Computed values

Experimentally, NaZnSb (P4/nmm) has a volume of 24.61 Å³/atom (diffraction). NaZnSb (F-43m) was studied in WC, where its cell volume per atom equals 24.6 Å^3/atom.